- Ba2Pd6BSb [No. 166]: r2SCAN meta-GGA atomic volume 20.6 Å3/atom
- B19 TiPt [No. 51]: DFT-LDA atomic volume 14.8 Å3/atom; vs measured: TiPt (Pm-3m): volume 16.26 Å³/atom (diffraction)
- MnAg7 [I4/mmm]: SevenNet-0 (machine-learned potential) (remark: doubtful) atomic volume 17.7 Å3/atom
- HfMn2B2 [No. 139]: r2SCAN meta-GGA atomic volume 10.9 Å3/atom
- AlSiSb [No. 156]: GGA-PBEsol atomic volume 26.0 Å3/atom
- Rb4STe [No. 166]: PBEsol0 atomic volume 43.6 Å3/atom
- Sc3RuGa2Al3 [No. 189]: r2SCAN+SOC atomic volume 17.6 Å3/atom
- C14H8CuP6O2 [P-1], at 3 GPa: r2SCAN+D3(BJ) atomic volume 11.1 Å3/atom
- Ag2Pb2Se3 [No. 12]: PET-OMat-S (machine-learned potential) atomic volume 29.0 Å3/atom
- MnPtO4 [No. 109]: HSE06 hybrid DFT atomic volume 9.9 Å3/atom
- Mg2AgGaTe3Se [No. 1]: PET-OMat-S (machine-learned potential) atomic volume 31.3 Å3/atom
- La3Pt3InGaSn [Pm], -1.5% biaxial strain in the (100) plane: HSE06 hybrid DFT atomic volume 22.7 Å3/atom
- Sc4SnO [No. 15]: r2SCAN meta-GGA atomic volume 19.4 Å3/atom
- Ir5Al6 [No. 71]: GGA-PBEsol atomic volume 14.2 Å3/atom
- ZrNi2P2 [No. 139], under biaxial strain of +0.5% in the (100) plane: r2SCAN+rVV10 atomic volume 12.9 Å3/atom
- MgYAu2 [No. 123]: optB88-vdW atomic volume 20.6 Å3/atom
- Sc3Ga4 [Immm]: r2SCAN meta-GGA atomic volume 18.6 Å3/atom
- LiAc4AuO8 [No. 65]: r2SCAN meta-GGA atomic volume 16.2 Å3/atom
- VMo2N4 [No. 18]: r2SCAN meta-GGA atomic volume 10.4 Å3/atom
- Pt2ZnAu [No. 15]: DFT-LDA atomic volume 14.8 Å3/atom
- Tc2Al [No. 139]: r2SCAN meta-GGA atomic volume 13.9 Å3/atom
- LaMgZn4 [No. 191]: r2SCAN meta-GGA atomic volume 19.8 Å3/atom
- Cu3ZnGa2 [No. 160]: r2SCAN meta-GGA atomic volume 14.0 Å3/atom
- Sr2Fe3PoO6 [No. 131]: r2SCAN meta-GGA atomic volume 19.8 Å3/atom